Compound  Symmetry  System  Theory  Remark  Result  measured
Ge₄₂Se₃₀S₂₈ glass  -  -  r2SCAN+rVV10  a learned potential made the glass  vibrational entropy at 300 K 4.33 k_B per atom; zero-point energy (ZPE) 32.8 meV/atom  -
Ti2VS2Se4  P3m1  -  PBEsol+DMFT  -  Sommerfeld coefficient 17.559 mJ/(mol K²)  -
tetragonal LaNi₄P₃  P4/mmm  -  r²SCAN  -  convex hull distance ΔE_hull 57 meV/atom; E_coh per atom 4.92 eV atom⁻¹; D(EF) 0.78 per eV per atom; bare electronic specific heat coefficient γ 14.80 mJ/(mol K²); theoretical density 6.63 g/cm³  -
cubic Mg₄As₃  I4̄3d  -  r²SCAN  -  convex hull distance ΔE_hull 176 meV/atom; E_coh per atom 2.79 eV atom⁻¹; D(EF) 0.83 per eV per atom; bare electronic specific heat coefficient γ 13.65 mJ/(mol K²); theoretical density 3.94 g/cm³  -
orthorhombic Sc₃Cu₃Zn₈  Immm  -  r²SCAN  -  convex hull distance ΔE_hull 44 meV/atom; E_coh per atom 2.82 eV atom⁻¹; D(EF) 0.58 per eV per atom; bare electronic specific heat coefficient γ 19.2 mJ/(mol K²); theoretical density 6.53 g/cm³  -
FeAlO3  Pna21  -  r2SCAN+U  -  Cv(50 K) 5.5 J/(mol K); Cv(100 K) 25.0 J/(mol K); Cv(200 K) 63.5 J/(mol K); Cv(298 K) 87.0 J/(mol K); Cv(600 K) 112.5 J/(mol K); Cv(1000 K) 120.0 J/(mol K)  -
triclinic YSc₃(BO₃)₄  P1̄  -  r²SCAN  -  Cv(50 K) 30 J/(mol K); Cv(100 K) 112 J/(mol K); Cv(200 K) 240 J/(mol K); Cv(298 K) 316 J/(mol K); Cv(600 K) 424 J/(mol K); Cv(1000 K) 468 J/(mol K)  -
orthorhombic Ca₂In₅Bi  Pbam  -  r²SCAN  -  convex hull distance ΔE_hull 50 meV/atom; E_coh per atom 2.73 eV atom⁻¹; D(EF) 0.43 per eV per atom; bare electronic specific heat coefficient γ 8.16 mJ/(mol K²); theoretical density 6.69 g/cm³; formation energy E_f calculated with spin–orbit coupling (SOC) -0.424 eV atom⁻¹  -
monoclinic K₂(HF)₄(HF₂)F  P2₁/c  -  r²SCAN  -  phonon entropy at 50 K 42 J/(mol K); phonon entropy at 100 K 122 J/(mol K); phonon entropy at 200 K 241 J/(mol K); phonon entropy at 298 K 323 J/(mol K); phonon entropy at 600 K 497 J/(mol K); phonon entropy at 1000 K 645 J/(mol K)  -
orthorhombic Mg₂Ag₃Al  Cmmm  -  r²SCAN  -  convex hull distance ΔE_hull 11 meV/atom; E_coh per atom 2.77 eV atom⁻¹; D(EF) 0.22 per eV per atom; bare electronic specific heat coefficient γ 3.18 mJ/(mol K²); theoretical density 6.40 g/cm³  -
monoclinic ScWCu₂C  C2/m  -  PET-MAD, harmonic, on a structure that the potential relaxed and DFT didn't  -  ZPE (MLIP) 47.5 meV/atom; vibrational entropy at 298 K from a machine-learning potential 132.5 J/(mol K)  -
tetragonal La₃Ni₂B₂N₃  I4/mmm  -  r2SCAN with the coupling to phonons  -  linear specific heat coefficient γel (r2SCAN, incl. any SOC correction) 11.96 mJ/(mol K²)  Sommerfeld coefficient = 26 mJ/(mol K²) (roughly, with some nitrogen vacancies, from the low-temperature heat capacity, on a polycrystal)
MgNi4O8  R-3m  -  r2SCAN+U  -  Cv(50 K) 14 J/(mol K); Cv(100 K) 55 J/(mol K); Cv(200 K) 153 J/(mol K); Cv(298 K) 221 J/(mol K); Cv(600 K) 292 J/(mol K); Cv(1000 K) 312 J/(mol K)  -
orthorhombic Zr₂CoPd₃Ge₃  Amm2  -  PBEsol+DMFT  -  Sommerfeld coefficient 15.183 mJ/(mol K²)  -
Ir5Ni  P4/mmm  -  PBEsol+DMFT  -  Sommerfeld coefficient 15.348 mJ/(mol K²)  -
LaRuGa6  P4/mmm  -  r²SCAN  -  convex hull distance ΔE_hull 75 meV/atom; E_coh per atom 3.87 eV atom⁻¹; D(EF) 0.41 per eV per atom; bare electronic specific heat coefficient γ 7.84 mJ/(mol K²); theoretical density 7.26 g/cm³  -
orthorhombic SrGa₂Al₄  Cmmm  -  r²SCAN  -  convex hull distance ΔE_hull 69 meV/atom; E_coh per atom 3.36 eV atom⁻¹; D(EF) 0.39 per eV per atom; bare electronic specific heat coefficient γ 6.44 mJ/(mol K²); theoretical density 4.02 g/cm³  -
orthorhombic Hf₂Al₃  Fdd2  -  a learned potential, harmonic, on a structure that the potential relaxed and DFT didn't  -  edge ratio ν_high/ν_low of the lowest-lying vibrational band gap predicted by an ML potential (1 for a gapless spectrum) 1.4; ZPE (MLIP) 39.4 meV/atom; vibrational entropy at 298 K from a machine-learning potential 146.0 J/(mol K)  -
trigonal LaGaTeO₆  P3̄1c  -  r²SCAN  -  phonon entropy at 50 K 13.5 J/(mol K); phonon entropy at 100 K 45.9 J/(mol K); phonon entropy at 200 K 114.3 J/(mol K); phonon entropy at 298 K 174.6 J/(mol K); phonon entropy at 600 K 306.9 J/(mol K); phonon entropy at 1000 K 415.8 J/(mol K)  -
monoclinic ScTi₂Te₄  C2/m  -  r2SCAN+rVV10  -  convex hull distance ΔE_hull 7 meV/atom; E_coh per atom 4.50 eV atom⁻¹; D(EF) 0.40 per eV per atom; bare electronic specific heat coefficient γ 6.65 mJ/(mol K²); theoretical density 5.90 g/cm³; formation energy E_f calculated with spin–orbit coupling (SOC) -1.056 eV atom⁻¹  -
monoclinic La₂NiSnO₆  P2₁/c  -  r2SCAN+U  -  Cv(50 K) 36 J/(mol K); Cv(100 K) 93 J/(mol K); Cv(200 K) 168 J/(mol K); Cv(298 K) 204 J/(mol K); Cv(600 K) 236 J/(mol K); Cv(1000 K) 244 J/(mol K)  -
trigonal ordered MoTe₁.₅Se₀.₅  P3m1  -  r2SCAN+rVV10  -  Cv(50 K) 21.3 J/(mol K); Cv(100 K) 46.8 J/(mol K); Cv(200 K) 65.4 J/(mol K); Cv(298 K) 70.2 J/(mol K); Cv(600 K) 73.5 J/(mol K); Cv(1000 K) 74.4 J/(mol K)  -
orthorhombic Mg₅Pd₆Sn  Cmmm  -  r²SCAN  -  convex hull distance ΔE_hull 3 meV/atom; E_coh per atom 3.74 eV atom⁻¹; D(EF) 0.36 per eV per atom; bare electronic specific heat coefficient γ 10.1 mJ/(mol K²); theoretical density 7.57 g/cm³; formation energy E_f calculated with spin–orbit coupling (SOC) -0.698 eV atom⁻¹  -
hexagonal ordered BaAgSb₀.₅P₀.₅  P6̄m2  -  r2SCAN+rVV10  -  Cv(50 K) 39.3 J/(mol K); Cv(100 K) 60.6 J/(mol K); Cv(200 K) 70.5 J/(mol K); Cv(298 K) 72.9 J/(mol K); Cv(600 K) 74.4 J/(mol K); Cv(1000 K) 74.7 J/(mol K)  -
Li2VO(SO4)2  I4cm  -  r2SCAN+U  -  phonon entropy at 50 K 22 J/(mol K); phonon entropy at 100 K 66 J/(mol K); phonon entropy at 200 K 157 J/(mol K); phonon entropy at 298 K 237 J/(mol K); phonon entropy at 600 K 421 J/(mol K); phonon entropy at 1000 K 582 J/(mol K)  -
MgZrIrCo  F-43m  -1.5% biaxial strain in the (110) plane  PBEsol+DMFT  -  Sommerfeld coefficient 3.160 mJ/(mol K²)  -
orthorhombic Zr₃Mn  Cmcm  -  r²SCAN  -  convex hull distance ΔE_hull 78 meV/atom; E_coh per atom 5.06 eV atom⁻¹; D(EF) 1.08 per eV per atom; bare electronic specific heat coefficient γ 10.20 mJ/(mol K²); theoretical density 6.40 g/cm³  -
Al₂O₃-SiO₂-ZrO₂ glass (molar ratio 53.8:38.5:7.7)  -  -  r2SCAN+rVV10  a learned potential made the glass  vibrational entropy at 300 K 1.64 k_B per atom; zero-point energy (ZPE) 93.8 meV/atom  -
orthorhombic Mn₄NiPt₅  Pmmm  -  r²SCAN  -  convex hull distance ΔE_hull 13 meV/atom; E_coh per atom 5.23 eV atom⁻¹; D(EF) 0.47 per eV per atom; bare electronic specific heat coefficient γ 11.1 mJ/(mol K²); theoretical density 14.49 g/cm³; formation energy E_f calculated with spin–orbit coupling (SOC) -0.609 eV atom⁻¹  -
Sr2Ca2BiSbO  I4mm  -  r2SCAN+rVV10  -  Cv(50 K) 65.8 J/(mol K); Cv(100 K) 120.4 J/(mol K); Cv(200 K) 155.4 J/(mol K); Cv(298 K) 165.2 J/(mol K); Cv(600 K) 172.2 J/(mol K); Cv(1000 K) 173.6 J/(mol K)  -
Tl2EuP2S7  P-1  -  r2SCAN+rVV10  -  convex hull distance ΔE_hull 1 meV/atom; E_coh per atom 3.78 eV atom⁻¹; D(EF) 0.35 per eV per atom; bare electronic specific heat coefficient γ 10.0 mJ/(mol K²); theoretical density 4.73 g/cm³; formation energy E_f calculated with spin–orbit coupling (SOC) -0.779 eV atom⁻¹  -
cubic elemental manganese (Mn)  Pm3̄n  -  PBEsol+DMFT  -  Sommerfeld coefficient 7.942 mJ/(mol K²)  Mn (α, I-43m): Sommerfeld coefficient = 13.8 mJ/(mol K²)